Computed values

FeO6SnSr2 (Fm-3m, #225)
functional: r2SCAN+U
absorption of a small sphere in water (400 to 700 nm): 8.3 μm²/μm³
absorption of a small sphere in water (700 to 1350 nm): 21 μm²/μm³

2H-molybdenum disulfide, F replacing S neighboring Ta replacing Mo
functional: DFT-HSE06
transition level above valence band (0/-1): 1.03 eV
transition level below conduction band (0/-1): 0.41 eV

AlCoNb (001) surface (Pnma, #62), film 10.9 angstroms in thickness
functional: DFT-HSE06
remark: doubtful: it includes the strain energy of another functional's geometry
surface energy: 2.3 J/m2

Sb2ScV2Zr (I4mm, #107)
functional: DFT-r2SCAN
electrons per atom (filled shells, Sb 5s): 1.5
band centre from the Fermi level (filled shells, Sb 5s): -10.58 eV
electrons per atom (filled shells, Sb 5p): 3.8
band centre from the Fermi level (filled shells, Sb 5p): -3.93 eV

LaC8 (P6/mmm)
functional: MACE-MPA-0 (machine-learned potential)
bulk modulus: 212 GPa

amorphous TeO2, Ti on Te's site
functional: DFT-HSE06
remark: this method missed its lab check; a learned potential made the glass; only 2 of 6 sites gave a value
standard deviation over sites of the vertical level above valence band (charge -2 to -1): 0.28 eV

Y2(CN2)3 (yttrium carbodiimide) (C2/m, #12), Mg replacing Y
functional: r2SCAN with HSE06 band edges
remark: further charges may be stable
zero phonon line (electron capture at charge 0): 2.53 eV
relaxation energy (electron capture at charge 0): 0.69 eV
mean phonon energy (electron capture at charge 0): 48 meV
lower bound on the Huang Rhys factor (electron capture at charge 0): 14.4
classical barrier to nonradiative capture (electron capture at charge 0): 1.22 eV
emission peak if radiative (electron capture at charge 0): 1.84 eV

Ca4S5Sn (I4/mmm, #139), 119Sn Mössbauer spectrum
functional: DFT-r2SCAN
isomer shift against CaSnO3 or SnO2 (Sn): 3.91 mm/s
quadrupole splitting (Sn): -0.50 mm/s
field gradient Vzz (Sn): 5.98 ×10²¹ V/m²
field gradient's asymmetry (Sn): 0.00

Au3Bi5Sb (P31m, #157)
functional: DFT-r2SCAN
volume: 28 Å³/atom

L12 CoNi3 (Pm-3m, #221), biaxial ε_∥ = +0.8%, (001) plane
functional: SOGGA
density of states within about 0.2 eV of the Fermi level: 1.520 states/eV per atom
mean Fermi velocity: 2.191 10⁵ m/s
spin polarisation near the Fermi level: -79.14 %
largest spin moment on one atom: 1.679 μB
energy relative to the unstrained cell: 1.252 meV/atom
mean in-plane stress, positive in tension: 2.374 GPa
measured: unstrained CoNi3 (Fm-3m): ordered moment 1.9 μB (for Co, neutron diffraction)

ZrRuRhGa (F-43m)
functional: HISS
volume: 15 Å³/atom

SrCu4SbP2 (P4/mmm)
functional: DFT-r2SCAN
unscreened plasma energy of free electrons: 4.47 eV
least unscreened plasma energy over polarisations: 3.76 eV
lowest plasmon: 15.11 eV
plasmonic quality −ε1/ε2 at 633 nm: 0.19
sunlight absorbed by an opaque piece: 47 %
daylight through a 10 nm film: 53 %

Ag2CdGeS4 (Pmn21), Ge 3d core level, reference: germanium, in space group 227
functional: DFT-r2SCAN
binding energy from the valence band top: 30.14 eV
binding energy shift: 0.78 eV
initial state part of the shift: 0.45 eV
screening part of the shift: 0.33 eV

C5Si4Ti (R3m, #160)
functional: DFT-PBEsol
bulk modulus: 208 GPa

Li8N2Te (I4_1md, #109), free carriers (electrons)
functional: HSE06 + SOC
Seebeck coefficient at 600 K (doping 1e+18 per cm³): -674 μV/K
Seebeck coefficient at 600 K (doping 1e+19 per cm³): -476 μV/K
Seebeck coefficient at 600 K (doping 1e+20 per cm³): -280 μV/K
Seebeck coefficient at 600 K (doping 1e+21 per cm³): -104 μV/K

SnGe2SeTe2 (Cm), +0.75% uniaxial strain along [010]
functional: DFT (LDA)
energy relative to the unstrained cell: 0.330 meV/atom
uniaxial stress, positive in tension: 0.531 GPa

HfZr4Ag (P4/mmm)
functional: DFT-r2SCAN
states at the Fermi level: 1.12 per eV per atom

YbCoGaO4 (R3m)
functional: r2SCAN+U
sizes of spin moments (with spin-orbit coupling, Yb): 0.83 μB
sizes of spin moments (with spin-orbit coupling, Co): 2.51 μB

ordered Zr0.5Ti0.5S2 (P2/m, #10), atomically thin sheet, 2 monolayers
functional: r2SCAN+D3(BJ)
cleavage energy: 0.4 J/m2

CuMg2Y2 (Ibam, #72)
functional: DFT-r2SCAN
field gradient Vzz (Y): -4.15 ×10²¹ V/m²
field gradient's asymmetry (Y): 0.44
field gradient Vzz (Mg): 0.68 ×10²¹ V/m²
field gradient's asymmetry (Mg): 0.47
quadrupole coupling size (Mg): 3.29 MHz
highest NQR line (Mg): 0.948 MHz

F2La2OSe (R-3m, #166)
functional: DFT-r2SCAN
energy above hull: 16 meV/atom
cohesive energy: 6.26 eV/atom
density: 6.14 g/cm³

K2O2SeTi (C2/c, #15)
functional: r2SCAN + SOC
valence spin splitting: 0.00 meV
valence spin splitting coefficient α: 0.00 eV Å
conduction spin splitting: 0.00 meV
conduction spin splitting coefficient α: 0.00 eV Å

FeRu5V4 (P4/mmm, #123)
functional: DFT-r2SCAN
interband ε2 (0.5 eV): 75
interband ε2 (0.75 eV): 38
interband ε2 (1 eV): 26
interband ε2 (1.25 eV): 31
interband ε2 (1.5 eV): 37
interband ε2 (2 eV): 36

Sr2CuO3 (distrontium cuprate) (Immm, #71), biaxial ε_∥ = +1%, (010) plane
functional: DFT-r2SCAN
lattice constant a: 3.545 Å
lattice constant b: 3.904 Å
lattice constant c: 12.71 Å
density: 5.413 g/cm³
mean distance to the nearest neighbour: 2.148 Å
shortest distance from Cu to its first shell of neighbours: 1.952 Å
measured: Sr2CuO3 (Immm): a = 3.503, b = 3.916, c = 12.716 Å (diffraction, on the paper's own axes)

Ga3Pt4ScY2 (P-4m2, #115)
functional: DFT-r2SCAN
states at Fermi level with spin-orbit coupling: 0.55 per eV per atom

Hf2FeP (P21/m)
functional: DFT-r2SCAN
mean spins with what they induce (Fe): 1.56 μB

Co6Rh (C2/m, #12), biaxial ε_∥ = +1.5%, (001) plane
functional: DFT-r2SCAN
net magnetic moment: 1.8 μB/atom

AuCu4 (Immm, #71)
functional: DFT-r2SCAN
formation energy: 0.0 eV/atom

Al2Au2Ce (P4/nmm, #129)
functional: DFT-r2SCAN
states at the Fermi level per eV per atom of its element (Ce 5d): 0.86
states at the Fermi level per eV per atom of its element (Ce 4f): 0.55
states at the Fermi level per eV per atom of its element (Au 5d): 0.097
states at the Fermi level per eV per atom of its element (Al 3p): 0.43

GaNb5 (P2/m, #10), +1.5% axial strain along [100] at fixed cross-section
functional: DFT (LDA)
density of states within about 0.2 eV of the Fermi level: 0.886 states/eV per atom

BeErF6Rb (P2_1/m, #11)
functional: DFT-r2SCAN
remark: 4f levels left out
energy above hull: 0.0 meV/atom
density: 5.17 g/cm³

Cu2SSe2Si (Cmc2_1, #36)
functional: MACE-MPA-0 (machine-learned potential)
volume: 20 Å³/atom